Simulation summary

modified-fluorite ruthenium dioxide
functional: DFT (r2SCAN)
lattice constant a: 4.844 Å
density: 7.777 g/cm³
mean distance to the nearest neighbour: 1.983 Å
experimental value: a = 4.859 Å (time-of-flight neutron powder diffraction); RuO2 (tetragonal, P42/mnm): density = 6970 kg/m³ (298 K)

monoclinic ordered In0.625Ga0.375Te (Pm, no. 6)
functional: DFT-PBEsol
lattice constant a: 4.403 Å
lattice constant b: 4.315 Å
lattice constant c: 23.33 Å
density: 6.758 g/cm³
mean distance to the nearest neighbour: 2.803 Å
β of the conventional cell: 90.06 °

tetragonal LaCuOSe (lanthanum copper oxyselenide) (P4/nmm, no. 129)
functional: revPBE+D3
lattice constant a: 4.021 Å
lattice constant c: 8.575 Å
experimental value: a = 4.067, c = 8.797 Å (powder, X-ray diffraction)

orthorhombic Ni6Pd2Sn3Sb (Pmm2, no. 25), +1% strain applied along the [001] axis
functional: DFT (r2SCAN)
lattice constant a: 4.323 Å
lattice constant b: 5.051 Å
lattice constant c: 8.858 Å
density: 8.954 g/cm³
mean distance to the nearest neighbour: 2.547 Å
shortest distance from Sb to its first shell of neighbours: 2.611 Å

frohbergite (iron ditelluride)
functional: DFT (r2SCAN)
lattice constant a: 5.246 Å
lattice constant b: 6.246 Å
lattice constant c: 3.880 Å
experimental value: a = 5.26 Å (ε, oP6, on the paper's own axes)

geikielite (MgTiO3) (R-3)
functional: r²SCAN+rVV10
lattice constant a: 5.044 Å
lattice constant c: 13.831 Å
experimental value: a = 5.054, c = 13.898 Å (geikielite, ilmenite type, 299 K, X-ray diffraction)

tetragonal MoSiC2 (P-4m2, no. 115), at 7.5 GPa
functional: DFT (r2SCAN)
lattice constant a: 3.091 Å
lattice constant c: 4.762 Å
density: 5.405 g/cm³
mean distance to the nearest neighbour: 1.917 Å
shortest distance from C to its first shell of neighbours: 1.881 Å
longest distance from C to its first shell of neighbours: 2.025 Å

rhombohedral V6Cr7 (R-3m, no. 166), Zr_V (15-fold site), 1/24 substitution
functional: DFT (r2SCAN)
lattice constant a: 4.704 Å
lattice constant c: 25.85 Å
mean distance from the doped site to its 15 nearest neighbours: 2.880 Å
change in volume per atom: 1.280 %

IrPd2Al4 (Cmmm)
functional: DFT (r2SCAN)
lattice constant a: 5.994 Å
lattice constant b: 8.436 Å
lattice constant c: 4.213 Å
density: 7.998 g/cm³
mean distance to the nearest neighbour: 2.584 Å

scheelite-type europium(II) tungstate
functional: PBE+D3
remark: D3 may have made this false
lattice constant a: 5.377 Å
lattice constant c: 11.733 Å
experimental value: a = 5.411, c = 11.936 Å (scheelite type)

hexagonal LuNi5 (P6/mmm, no. 191), +1% strain applied along the [0001] axis
functional: DFT-PBEsol
lattice constant a: 4.748 Å
lattice constant c: 3.935 Å
density: 10.12 g/cm³
mean distance to the nearest neighbour: 2.443 Å
shortest distance from Lu to its first shell of neighbours: 2.741 Å
longest distance from Lu to its first shell of neighbours: 3.083 Å
experimental value: unstrained LuNi5 (P6/mmm): a = 4.834, c = 3.969 Å (diffraction)

SrSbAsO6 (P312)
functional: hybrid DFT (HSE06)
lattice constant a: 5.076 Å
lattice constant c: 5.427 Å

tetragonal Ir3Si (I4/mcm, no. 140), biaxially strained by +3% in the (001) plane
functional: DFT (r2SCAN)
lattice constant a: 5.412 Å
lattice constant c: 7.779 Å
density: 17.63 g/cm³
mean distance to the nearest neighbour: 2.473 Å
shortest distance from Si to its first shell of neighbours: 2.395 Å
longest distance from Si to its first shell of neighbours: 2.706 Å
experimental value: unstrained Ir3Si (I4/mcm): density = 18.511 g/cm³ (X-ray); unstrained Ir3Si (SeTl type, I4/mcm): a = 5.222, c = 7.934 Å

MoSSe, P_S in a sheet, 1/12 substitution
functional: DFT (r2SCAN)
lattice constant a: 3.260 Å
height between the outermost atoms: 3.208 Å
mean distance from the doped site to its 3 nearest neighbours: 2.388 Å
change in area per atom: 0.602 %

monoclinic Ca2ZnSb2 (C2/m, no. 12), biaxially strained by +1% in the (010) plane
functional: DFT (r2SCAN)
lattice constant a: 12.40 Å
lattice constant b: 4.356 Å
lattice constant c: 11.93 Å
density: 4.647 g/cm³
mean distance to the nearest neighbour: 2.879 Å
shortest distance from Zn to its first shell of neighbours: 2.681 Å

trigonal AuCuSn2 (P3m1, no. 156), Sb_Sn (site 1 of 8), 1/24 substitution
functional: DFT (r2SCAN)
lattice constant a: 4.259 Å
lattice constant c: 21.11 Å
mean distance from the doped site to its 6 nearest neighbours: 2.798 Å
change in volume per atom: 0.174 %

rhombohedral ZnIn2SnO6 (R3, no. 146), -1.2% strain applied along the [0001] axis
functional: DFT (r2SCAN)
lattice constant a: 5.414 Å
lattice constant c: 14.15 Å
density: 7.068 g/cm³
mean distance to the nearest neighbour: 2.051 Å
shortest distance from Zn to its first shell of neighbours: 2.031 Å
longest distance from Zn to its first shell of neighbours: 2.031 Å

trigonal Ba3Sc2WO9 (P-3m1, no. 164)
functional: DFT (r2SCAN)
lattice constant a: 5.823 Å
lattice constant c: 7.149 Å

orthorhombic Ca2ThS4 (Cmmm, no. 65), -1.5% strain applied along the [001] axis
functional: DFT (r2SCAN)
lattice constant a: 8.069 Å
lattice constant b: 11.63 Å
lattice constant c: 4.078 Å
density: 3.824 g/cm³
mean distance to the nearest neighbour: 2.805 Å
shortest distance from Th to its first shell of neighbours: 2.775 Å

monoclinic BaAl2ZrO6 (P21/c, no. 14), at 2.5 GPa
functional: DFT (r2SCAN)
lattice constant a: 5.475 Å
lattice constant b: 5.169 Å
lattice constant c: 10.50 Å
density: 4.688 g/cm³
mean distance to the nearest neighbour: 1.861 Å

In4Al2N3P3 (Cm), S substituting for P (next to 2 Al and 2 In), 1 in 9
functional: DFT (r2SCAN)
lattice constant a: 6.432 Å
lattice constant b: 11.15 Å
lattice constant c: 6.160 Å
mean distance from the doped site to its 4 nearest neighbours: 2.445 Å
change in volume per atom: 0.318 %

tetragonal calcium tungstate, -2% strain applied along the [001] axis
functional: DFT (r2SCAN)
lattice constant a: 5.267 Å
lattice constant c: 11.11 Å
density: 6.203 g/cm³
mean distance to the nearest neighbour: 1.892 Å
shortest distance from Ca to its first shell of neighbours: 2.409 Å
longest distance from Ca to its first shell of neighbours: 2.478 Å
experimental value: unstrained CaWO4 (scheelite, I41/a): a = 5.24, c = 11.38 Å, density = 6 g/cm³ (specific gravity)

cubic Zr2Co6B (Fm-3m, no. 225)
functional: DFT (r2SCAN)
lattice constant a: 7.521 Å

spinel cadmium chromium sulfide
functional: rVV10
lattice constant a: 10.357 Å
experimental value: a = 10.247 Å (cubic spinel, 300 K, X-ray diffraction)

tetragonal WIr8 (I4/mmm, no. 139), Ag_Ir (next to 11 Ir and 1 W), 1/24 substitution
functional: DFT (r2SCAN)
lattice constant a: 8.204 Å
lattice constant c: 3.861 Å
mean distance from the doped site to its 12 nearest neighbours: 2.781 Å
change in volume per atom: 0.635 %

rhombohedral Mg2CdHg4S7 (R3m, no. 160), biaxially strained by +0.5% in the (0001) plane
functional: hybrid DFT (HSE06)
lattice constant a: 4.159 Å
lattice constant c: 70.32 Å
density: 5.616 g/cm³
mean distance to the nearest neighbour: 2.517 Å
shortest distance from Cd to its first shell of neighbours: 2.546 Å
longest distance from Cd to its first shell of neighbours: 2.558 Å

tetragonal spinel GeCu2O4
functional: hybrid DFT (HSE06)
remark: not the ground state
lattice constant a: 5.557 Å
lattice constant c: 9.901 Å
experimental value: a = 5.593, c = 9.396 Å (hausmannite type, X-ray diffraction)

HfCo5 (Cmmm)
functional: DFT (r2SCAN)
lattice constant a: 3.589 Å
lattice constant b: 11.13 Å
lattice constant c: 3.666 Å
density: 10.73 g/cm³
mean distance to the nearest neighbour: 2.451 Å

RuPt9Pd2 (P4/mmm)
functional: DFT (r2SCAN)
lattice constant a: 3.911 Å
lattice constant c: 11.80 Å

anticotunnite lithium oxide, +0.75% strain applied along the [001] axis
functional: hybrid DFT (HSE06)
lattice constant a: 5.038 Å
lattice constant b: 3.081 Å
lattice constant c: 5.858 Å
density: 2.182 g/cm³
mean distance to the nearest neighbour: 1.943 Å
shortest distance from O to its first shell of neighbours: 1.942 Å
experimental value: unstrained Li2O (Fm-3m): density = 2.023 g/cm³

NbW2AgAl5 (C2), +1% biaxial strain in the (100) plane
functional: DFT (r2SCAN)
lattice constant a: 4.452 Å
lattice constant b: 9.954 Å
lattice constant c: 6.935 Å
density: 8.071 g/cm³
mean distance to the nearest neighbour: 2.633 Å
shortest distance from Ag to its first shell of neighbours: 2.471 Å

α-As2Te3 (C2/m), Ag substituting for Te (site 3 of 3), 1 in 18
functional: r²SCAN+rVV10
lattice constant a: 14.20 Å
lattice constant b: 4.041 Å
lattice constant c: 10.05 Å
mean distance from the doped site to its 3 nearest neighbours: 2.864 Å
change in volume per atom: -2.391 %